V₂MoO₈ (space group Cmm2, orthorhombic), uniaxial strain ∥ [010]: -2.25% by MACE-MPA-0 (machine-learned potential) -> atomic volume 14.2 Å³ per atom; vs observed: unstrained V2MoO8 (Cmm2): volume = 13.18 Å³/atom (diffraction)
fangite (Tl₃AsS₄) by r²SCAN+rVV10 -> atomic volume 27.2 Å³ per atom; vs observed: volume = 27.39 Å³/atom (diffraction)